Task: estimate the DFT (r2SCAN) result for MnNiO3 (R3c).
Answer: magnetic moment per atom 0.20 μB/atom
In experiments on MnNiO3 (ilmenite, R-3), the saturation moment per atom is 0.14 μB (approximate, per formula unit).

Q: What does DFT (r2SCAN) give for GaCuPd3 (Cmcm)?
A: The ΔHf is -0.45 eV/atom.

Q: What does r2SCAN+rVV10 give for La6Ge2SbTe3 (C2/m)?
A: The modulus of elasticity in shear is 33.9 GPa, the E is 85.3 GPa, the Poisson's ratio is 0.26, the crystal density is 6.19 g cm⁻³, the bulk modulus B is 58.4 GPa and the universal anisotropy index A^U is 1.4.

Task: estimate the r2SCAN+SOC result for WBaF6 (P312).
Answer: volume 19.3 Å3/atom

Q: What does MS0 give for CuLaTe2 (Pmma)?
A: The ΔHf is -0.91 eV/atom.

Task: estimate the r2SCAN+rVV10 result for RbSrI2Cl (P4/mmm).
Answer: me* (∥ ab) 0.39 m₀ and conduction-band effective mass along c 0.40 m₀

Q: What does DFT (r2SCAN) give for AlIn2Ir2NiZr3 (Amm2)?
A: The 4d-projected local density of states at the Fermi level per eV per zirconium atom is 0.43, the 3d-projected local density of states at the Fermi level per eV per nickel atom is 0.31, the 5d-projected local density of states at the Fermi level per eV per iridium atom is 0.46, the 5s-projected local density of states at the Fermi level per eV per indium atom is 0.016, the 5p-projected local density of states at the Fermi level per eV per indium atom is 0.31 and the 3p-projected local density of states at the Fermi level per eV per aluminum atom is 0.25.

Task: estimate the HSE06+D3 result for GaTlAgNaPo4 (I-4).
Answer: magnetic moment per atom 0.00 μB/atom

Q: What does r2SCAN+rVV10 give for amorphous 59SnO2-15.6Ga2O3-13.9SiO2-11.6ZnO (mol%) (remark: a learned potential made the glass; this method failed its lab check; its conductivities tend to be low)?
A: The κAF at 300 K is 0.776 W/m-K and the thermal diffusivity at 300 K is 0.318 mm²/s.

Task: estimate the DFT (r2SCAN) result for ZrHf2S (Cmcm).
Answer: electric field gradient (EFG) Vzz at hafnium nuclei 5.47 ×10²¹ V/m², EFG asymmetry (Hf) 0.97, Hf quadrupolar coupling constant CQ (absolute value) 446 MHz, highest-frequency Hf NQR line 85.8 MHz, electric field gradient (EFG) Vzz at zirconium nuclei 11.1 ×10²¹ V/m² and EFG asymmetry (Zr) 0.15

Task: estimate the DFT (r2SCAN) result for ZnPt(CN)4 (P42/mcm).
Answer: electric field gradient (EFG) Vzz at nitrogen nuclei -4.43 ×10²¹ V/m², EFG asymmetry (N) 0.13, N quadrupolar coupling constant CQ (absolute value) 2.19 MHz and highest-frequency N NQR line 1.71 MHz

Q: What does vdW-DF-cx give for hcp Y?
A: The volume is 31.5 Å3/atom.
As measured, it has a volume of 33.01 Å³/atom (diffraction).

Q: What does DFT (LDA) give for PtSn2S3Se3 (Cm) ((001) plane strained biaxially by +2%) (remark: doubtful: it relaxed to a cell whose proportions differ from the given one's by over 8%)?
A: The calculated E_gap is 0.00 eV.

Q: What does r2SCAN+D4 give for C11H17NS3 (P1) (remark: doubtful)?
A: The hole effective mass mh* harmonically averaged over directions is 4.522 m₀.

Q: What does r2SCAN with spin–orbit coupling give for Cr2Y3N6 (C2/m)?
A: The Cr orbital moment for magnetization along the b axis is -0.025 Bohr magnetons.

Task: estimate the DFT (r2SCAN) result for SnIn3Ag4Sr2 (P-4m2).
Answer: dip position in the reflection spectrum 420 nm and reflectance at the dip 41 %

Q: What does DFT (r2SCAN) give for Fe9W2Ta (R-3m)?
A: The plasma energy is 2.78 eV, the RMS Fermi velocity is 2.08 ×10⁵ m/s, the ρ0λ product is 15.1 ×10⁻¹⁶ Ω m², the smallest principal plasma frequency is 2.68 eV, the plasma frequency along the direction where it is highest is 2.83 eV and the figure of merit ρλ along the optimal transport axis is 14.7 ×10⁻¹⁶ Ω m².

Task: estimate the DFT (r2SCAN) result for In2Pt3NiY2 (P3m1).
Answer: calculated Eg (with SOC) 0.00 eV

Q: What does r2SCAN+rVV10 give for AgNd3SiSe7 (P63) (evaluated at temperature T = 300 K)?
A: The cutoff frequency for 50% of the phonon heat transport is 37 cm⁻¹ and the cutoff frequency for 90% of the phonon heat transport is 81 cm⁻¹.

Q: What does DFT (r2SCAN) give for Au2La3Ge4 (C2/m)?
A: The total DOS at the Fermi energy calculated with SOC is 0.49 per eV per atom.

Task: estimate the DFT (r2SCAN) result for RhCaF6 (C2/m).
Answer: ΔHf -2.67 eV/atom

Q: What does r2SCAN with HSE06 band edges give for a missing Se atom in GaPSeS3 (P1)?
A: The number of unpaired electrons in the +2 charge state is 0.00, the number of unpaired electrons in the +1 charge state is 1, the number of unpaired electrons in the 0 charge state is 0.00, the number of unpaired electrons in the -1 charge state is 1 and the number of unpaired electrons in the -2 charge state is 0.00.

Task: estimate the hybrid DFT (HSE06) result for WTiS2Se2 (R3m).
Answer: calculated E_gap 0.00 eV

Task: estimate the DFT (r2SCAN) result for AuPd4La2Si3 (P-4m2).
Answer: imaginary part of the interband dielectric function at 0.5 eV 77, imaginary part of the interband dielectric function at 0.75 eV 49, imaginary part of the interband dielectric function at 1 eV 28, imaginary part of the interband dielectric function at 1.25 eV 22, imaginary part of the interband dielectric function at 1.5 eV 15 and imaginary part of the interband dielectric function at 2 eV 13

Q: What does r2SCAN+rVV10 shifted to the HSE06 gap give for wurtzite CdTe (P63mc)?
A: The ordinary refractive index at 589 nm is 2.94 and the real part of the refractive index for E ∥ c at 589 nm is 2.97.
Experiment gives CdTe (F-43m) a refractive index of 2.75 (below the absorption edge) and a refractive index of 2.74 (single crystal, average index).

Task: estimate the DFT (r2SCAN) result for Sc2Ba2O5 (Pbam).
Answer: strongest IR peak position 304 cm⁻¹, intensity of the strongest IR band 1357 km/mol, sum of IR intensities 8344 km/mol and maximum polar LO phonon wavenumber 730 cm⁻¹

Task: estimate the r2SCAN+D3(BJ)-ATM result for TiAgNaRb2Se4 (C222).
Answer: electron band mass 1.36 m₀

Q: What does hybrid DFT (HSE06) give for Cr2MoRh6Pt3 (C2/m)?
A: The mean density of states in a window of roughly ±0.4 eV centred on EF is 0.666 states/eV per atom, the spin polarization near EF is 21.42 % and the maximum local spin moment is 3.306 Bohr magnetons.

Q: What does DFT (r2SCAN) give for Zn3Pd2Sc2 (C2/m)?
A: The imaginary part of the interband dielectric function at 3 eV is 9.3 and the imaginary part of the interband dielectric function at 5 eV is 8.0.

Q: What does DFT (r2SCAN) give for WTa (R-3m)?
A: The ΔHf is 0.02 eV/atom.

Q: What does DFT (r2SCAN) give for RhFe5Ta6 (Immm)?
A: The spontaneous magnetization is 0.43 T and the spin polarization of the density of states at the Fermi level is 57 %.

Task: estimate the DFT (r2SCAN) result for BiIn8 (I4/mmm).
Answer: avg. Bader charge (In) 0.03 e and avg. Bader charge (Bi) -0.24 e